DFT results

crystal; symmetry; method; cell volume per atom [Å³ per atom]; experiment
ClO3Rb; R3m, No. 160; HSE06+D3; 17.0; volume = 17.51 Å³/atom (diffraction)